Simulation summary

Compound, Symmetry, System, Method, Remark, Result, measured
YZrP2, R-3m, -, rMS-RPBEl, -, electronic density of states near the Fermi level (within about 0.2 eV) 0.379 states/eV per atom; mean Fermi velocity ⟨vF⟩ 6.361 10⁵ m/s, -
Nb6AlBi, Pm-3, on the lattice of Nb6InBi, PBEsol+SOC, -, electronic density of states near the Fermi level (within about 0.2 eV) 1.351 states/eV per atom, -
L21 MnPd2In, -, biaxially strained by +1% in the (001) plane, LDA (VWN), -, electronic density of states near the Fermi level (within about 0.2 eV) 0.503 states/eV per atom; mean Fermi velocity ⟨vF⟩ 6.527 10⁵ m/s; spin polarisation near the Fermi level -25.09 %; largest single-site spin moment (m_max) 3.832 μB, "unstrained MnPd2In (Fm-3m): ordered moment = 4.3 μB (powder, for Mn, neutron diffraction)"
Ta4N3, I4/mmm, [001] axis strained uniaxially by +2.4%, LDA, -, electronic density of states near the Fermi level (within about 0.2 eV) 0.307 states/eV per atom; E(ε) − E(0) 12.54 meV atom⁻¹; axial stress under uniaxial loading (tensile positive) 14.19 GPa, -
TaMoSe4, Pm, "sheet, 3 layers", optPBE-vdW, -, electronic density of states near the Fermi level (within about 0.2 eV) 0.562 states/eV per atom, -
Mo2C, P-31m, -, r2SCAN, -, electronic density of states near the Fermi level (within about 0.2 eV) 0.624 states/eV per atom, -
CoPdP, P4/nmm, -, PBEsol, -, electronic density of states near the Fermi level (within about 0.2 eV) 0.249 states/eV per atom, -
In8SnPb, C2/m, -2.4% biaxial strain in the (010) plane, r2SCAN+SOC, -, electronic density of states near the Fermi level (within about 0.2 eV) 0.429 states/eV per atom, -
PtCu, Pm-3m, -, GW (G0W0@PBEsol), -, electronic density of states near the Fermi level (within about 0.2 eV) 1.266 states/eV per atom; mean Fermi velocity ⟨vF⟩ 2.985 10⁵ m/s, -
InGeS, P4/nmm, -, rev-vdW-DF2+U+SOC, -, electronic density of states near the Fermi level (within about 0.2 eV) 0.359 states/eV per atom, -
VPtGa, P63/mmc, -, MS0, not the ground state; doubtful, electronic density of states near the Fermi level (within about 0.2 eV) 0.930 states/eV per atom, -
TiNbMo3Al, Amm2, -, LDA, -, electronic density of states near the Fermi level (within about 0.2 eV) 0.983 states/eV per atom, -
Ti2VPtN, P4/mmm, biaxially strained by -1.5% in the (110) plane, vdW-DF-C09, -, electronic density of states near the Fermi level (within about 0.2 eV) 0.649 states/eV per atom; E(ε) − E(0) 8.346 meV atom⁻¹; average in-plane stress (σxx + σyy)/2 (tensile > 0) -7.181 GPa, -
LaInO, P4/nmm, -, r2SCAN+rVV10, doubtful, electronic density of states near the Fermi level (within about 0.2 eV) 0.435 states/eV per atom, -
Ti2TaSe2Te4, P3m1, -, rVV10, -, electronic density of states near the Fermi level (within about 0.2 eV) 0.808 states/eV per atom, -
PtAg2, Cmcm, -, LDA, -, electronic density of states near the Fermi level (within about 0.2 eV) 0.313 states/eV per atom, -
Ti2Cu4Ni2B, I4/mmm, -, LDA, -, electronic density of states near the Fermi level (within about 0.2 eV) 1.186 states/eV per atom, -
Hf3Se2Te4, P-3m1, -, optB88-vdW, -, electronic density of states near the Fermi level (within about 0.2 eV) 0.237 states/eV per atom, -
PtCu5Ti4, P3m1, -, r2SCAN, -, electronic density of states near the Fermi level (within about 0.2 eV) 0.740 states/eV per atom, -
Zr5Ni4Al, P4/m, -1.6% uniaxial strain along [110], optPBE-vdW, -, electronic density of states near the Fermi level (within about 0.2 eV) 0.722 states/eV per atom, -
SrPtAl2Si, I4mm, -, HSE06, -, electronic density of states near the Fermi level (within about 0.2 eV) 0.289 states/eV per atom, -
TiNbWAl, P4mm, -, r2SCAN, -, electronic density of states near the Fermi level (within about 0.2 eV) 0.530 states/eV per atom; mean Fermi velocity ⟨vF⟩ 2.757 10⁵ m/s, -
RhCo3Pt, R3m, "(11-20) surface, 7.8 Å film", r2SCAN, -, electronic density of states near the Fermi level (within about 0.2 eV) 0.924 states/eV per atom; spin polarisation near the Fermi level -53.10 %; largest single-site spin moment (m_max) 2.158 μB, -
PbHgS2, P4/mmm, lattice fixed to that of PbCdS2, HSE06, -, electronic density of states near the Fermi level (within about 0.2 eV) 0.158 states/eV per atom; mean Fermi velocity ⟨vF⟩ 8.543 10⁵ m/s, -